Experimental results

[experimental] AlH4C4Br3N2 (C2/c, Z = 4, 123 K, diffraction): cell volume V = 861.8 Å³
[experimental] LiMnCrF6 (trigonal, P321, 27 atoms per cell): cell volume V = 306.9 Å³
[experimental] BeAl2O4 (Pnma, 28 atoms per cell, 298 K, diffraction): cell volume V = 227.4 Å³
[experimental] Rb (bcc, A2, Im-3m, 2 atoms per cell, 100 K): cell volume V = 177.5 Å³